Calculated properties

tetragonal TiNbRu₆ intermetallic (P4/mmm) | PET-OMAD-S (machine-learned potential) | softest optical mode frequency at q = 0 (negative if unstable) 121.2 cm-1 | direction-averaged CLTE at 300 K 9.603 ppm/°C | heat-capacity-weighted average of the mode Grüneisen parameters at 300 K 2.717 | heat capacity at constant pressure (300 K) 193.68 J/(mol K) | entropy S at T = 298.15 K 265.20 J/(mol K)
tetragonal W₂IrNi intermetallic (P4/mmm) | r²SCAN | softest optical mode frequency at q = 0 (negative if unstable) 110.5 cm-1 | direction-averaged CLTE at 300 K 6.843 ppm/°C | heat-capacity-weighted average of the mode Grüneisen parameters at 300 K 2.238 | heat capacity at constant pressure (300 K) 98.92 J/(mol K) | entropy S at T = 298.15 K 142.52 J/(mol K)
HfN (P63/mmc) | GGA-PBEsol | softest optical mode frequency at q = 0 (negative if unstable) 133.0 cm-1 | direction-averaged CLTE at 300 K 5.748 ppm/°C | linear thermal expansion coefficient perpendicular to the c axis at 300 K 5.349 ppm/°C | α_c at 300 K 6.548 ppm/°C | heat-capacity-weighted average of the mode Grüneisen parameters at 300 K 1.738 | heat capacity at constant pressure (300 K) 39.14 J/(mol K) [experiment: HfN (Fm-3m): heat capacity = 40.4 J/(mol K); HfN (cubic B1, Fm-3m): linear thermal expansion coefficient = 6.9 10⁻⁶/K (273 to 1273 K); HfN (fcc, Fm-3m): linear thermal expansion coefficient = 6.9 10⁻⁶/K]
orthorhombic InBPAs (Pmm2) | PET-OMAD-S (machine-learned potential) | softest optical mode frequency at q = 0 (negative if unstable) 95.51 cm-1 | direction-averaged CLTE at 300 K 5.837 ppm/°C | heat-capacity-weighted average of the mode Grüneisen parameters at 300 K 0.833 | heat capacity at constant pressure (300 K) 83.64 J/(mol K) | entropy S at T = 298.15 K 102.20 J/(mol K)
marcasite-type iron diselenide (FeSe2) | r²SCAN | softest optical mode frequency at q = 0 (negative if unstable) 152.4 cm-1 | direction-averaged CLTE at 300 K 9.072 ppm/°C | heat-capacity-weighted average of the mode Grüneisen parameters at 300 K 1.501 | heat capacity at constant pressure (300 K) 68.64 J/(mol K) | entropy S at T = 298.15 K 77.58 J/(mol K) [experiment: heat capacity = 72.9 J/(mol K) (298.15 K, quoted from a thermodynamic data assessment), standard entropy = 86.82 J/(mol K) (298 K)]
rhombohedral GaAl₅N₅P (R3) | GGA-PBEsol | softest optical mode frequency at q = 0 (negative if unstable) 165.4 cm-1 | relative permittivity ε_r (electronic contribution, averaged over directions) 5.805 | direction-averaged CLTE at 300 K 3.564 ppm/°C | heat-capacity-weighted average of the mode Grüneisen parameters at 300 K 0.746 | heat capacity at constant pressure (300 K) 205.6 J/(mol K) | entropy S at T = 298.15 K 163.1 J/(mol K)
orthorhombic PbGeSi₂O₈ (Immm) | r²SCAN | softest optical mode frequency at q = 0 (negative if unstable) 102.1 cm-1 | direction-averaged CLTE at 300 K 6.301 ppm/°C | heat-capacity-weighted average of the mode Grüneisen parameters at 300 K 1.539 | heat capacity at constant pressure (300 K) 203.4 J/(mol K) | entropy S at T = 298.15 K 168.5 J/(mol K)
Ir3S8 (R-3) | PET-OMAD-S (machine-learned potential) | softest optical mode frequency at q = 0 (negative if unstable) 100.1 cm-1 | direction-averaged CLTE at 300 K 6.648 ppm/°C | heat-capacity-weighted average of the mode Grüneisen parameters at 300 K 0.970 | heat capacity at constant pressure (300 K) 237.7 J/(mol K) | entropy S at T = 298.15 K 259.7 J/(mol K)